Calculated properties

beta-tin (#141), at 4 GPa by DFT-r2SCAN => volume 26 Å³/atom; vs expt.: Sn (I41/amd) at ambient pressure: volume 27.05 Å³/atom (diffraction)